{"formula": "WIn3", "sg": "No. 225", "xc": "r²SCAN", "theoretical band gap [eV]": 0.0}
{"formula": "cubic double perovskite InKCs2Cl6", "xc": "HSE06", "theoretical band gap [eV]": 5.2}
{"formula": "ZrPtGe", "sg": "F-43m", "xc": "GW (G0W0@PBEsol)", "theoretical band gap [eV]": 1.5}
{"formula": "orthorhombic strontium zirconium oxide", "sg": "No. 62", "xc": "HSE06", "theoretical band gap [eV]": 4.9}
{"formula": "Ti2NbC2N", "sg": "I4mm", "xc": "r²SCAN", "theoretical band gap [eV]": 0.0}
{"formula": "PtYGe", "sg": "No. 62", "xc": "PBE", "theoretical band gap [eV]": 0.0}
{"formula": "BeMgSe2", "sg": "No. 33", "xc": "r2SCAN+rVV10", "theoretical band gap [eV]": 3.8}
{"formula": "Ruddlesden-Popper Cd2Rb3Cl7", "xc": "HSE06", "theoretical band gap [eV]": 3.9}
{"formula": "tristrontium tungstate (Sr3WO6)", "sg": "No. 14", "xc": "HSE06", "theoretical band gap [eV]": 4.5}
{"formula": "LiCa10In", "sg": "I4/mmm", "xc": "r²SCAN", "theoretical band gap [eV]": 0.0}
{"formula": "RbICl4", "sg": "No. 140", "xc": "HSE06", "theoretical band gap [eV]": 3.3}
{"formula": "Al2CuLiSe4", "sg": "No. 7", "xc": "HSE06", "theoretical band gap [eV]": 3.1}
{"formula": "ScBaRbBr6", "sg": "No. 4", "xc": "HSE06", "theoretical band gap [eV]": 4.7}
{"formula": "BiAlB2O6", "sg": "No. 5", "xc": "HSE06", "theoretical band gap [eV]": 5.6}
{"formula": "B1 silver(I) chloride", "xc": "GW (G0W0@PBE)", "theoretical band gap [eV]": 2.1, "lab value": "band gap 3.0 eV"}
{"formula": "CsLi2TaS4", "sg": "Ama2", "case": "start: r²SCAN", "xc": "GW (G0W0@r2SCAN)", "theoretical band gap [eV]": 4.8}
{"formula": "GaRuLa", "sg": "No. 129", "case": "fixed LaRuSi cell", "xc": "PW91", "theoretical band gap [eV]": 0.0}
{"formula": "Cd2P3Cl", "sg": "No. 15", "xc": "G0W0 with spin-orbit coupling", "theoretical band gap [eV]": 2.1, "lab value": "band gap 1.87 eV (powder)"}
{"formula": "WTaN2", "sg": "No. 156", "case": "-1.6% equibiaxial strain in (0001)", "xc": "PBEsol", "theoretical band gap [eV]": 0.0}
{"formula": "wurtzite GaAs", "sg": "P63mc", "case": "(11-20) surface, 12.0 Å film", "xc": "PBEsol", "theoretical band gap [eV]": 1.1, "lab value": "bulk GaAs (ZnS type, F-43m): band gap 1.35 eV (298 K)"}
{"formula": "elpasolite dipotassium sodium hexafluoroaluminate", "xc": "DD-RSH-CAM", "theoretical band gap [eV]": 14.2}
{"formula": "Al2Ni2Ge", "sg": "No. 164", "xc": "r²SCAN", "theoretical band gap [eV]": 0.0}
{"formula": "lutetium orthophosphate (LuPO4)", "sg": "No. 125", "xc": "HSE06", "theoretical band gap [eV]": 6.4, "lab value": "LuPO4 (I41/amd): band gap 8.3 eV"}
{"formula": "α-quartz GeO2", "sg": "P3121", "xc": "r²SCAN", "theoretical band gap [eV]": 4.2, "lab value": "band gap 6.6 eV (hexagonal, quartz type)"}